According to r2SCAN, GaAgLa₂S₅ in Cmc2₁ has a vib. free energy (50 K) of 32 meV per atom, a vib. free energy (100 K) of 27 meV per atom, a vib. free energy (200 K) of 7 meV per atom, a vib. free energy (298 K) of -24 meV per atom, a vib. free energy (600 K) of -161 meV per atom and a vib. free energy (1000 K) of -402 meV per atom.

According to r2SCAN, Al₃Zr₅C in P6₃/mcm has a directionally averaged linear thermal expansion coefficient α_L at 200 K of 6.0 10⁻⁶/K, a directionally averaged linear thermal expansion coefficient α_L at 300 K of 6.8 10⁻⁶/K, a directionally averaged linear thermal expansion coefficient α_L at 400 K of 7.2 10⁻⁶/K, a directionally averaged linear thermal expansion coefficient α_L at 500 K of 7.4 10⁻⁶/K, a directionally averaged linear thermal expansion coefficient α_L at 700 K of 7.6 10⁻⁶/K and a directionally averaged linear thermal expansion coefficient α_L at 1000 K of 7.8 10⁻⁶/K.

According to r2SCAN, NbIr5 in Cmmm has a plasma frequency of 5.58 eV, a v_F,rms of 5.56 ×10⁵ m/s, a bulk resistivity × electron mean free path of 9.52 ×10⁻¹⁶ Ω m², a minimum plasma frequency of 4.22 eV, a plasma frequency along the direction where it is highest of 6.49 eV and a ρλ along the most favorable axis of 7.31 ×10⁻¹⁶ Ω m².

According to HSE06+SOC, p-type conduction in Mg₄Te₃Se in R3m has a maximum PF/τ at 300 K with a Seebeck coefficient of at least 100 μV/K in magnitude of 3.2 ×10¹⁰ W/(m K² s) and a maximum PF/τ at 600 K with a Seebeck coefficient of at least 100 μV/K in magnitude of 13 ×10¹⁰ W/(m K² s).

According to r2SCAN, AuTiSi in Pnma has an Au–Si nearest-neighbor distance of 2.41 angstrom and a Ti–Si nearest-neighbor distance of 2.68 angstrom.

According to r2SCAN+SOC, PdLiNaSe₂ in Cmc2₁ has a r2SCAN gap with SOC of 0.87 eV.

At the HSE06 level, Nb₃LiO₈ in Cm (at 4 GPa) shows a calculated E_g of 3.89 eV. In experiments on Nb3LiO8 (P21/c) at ambient pressure, the band gap is 3.71 eV (powder, diffuse reflectance).

At the Stillinger-Weber (force field) level, Hg3SSe2 in P3m1 (at 4 GPa) shows a softest optical mode frequency at q = 0 (negative if unstable) of 22.92 cm^-1.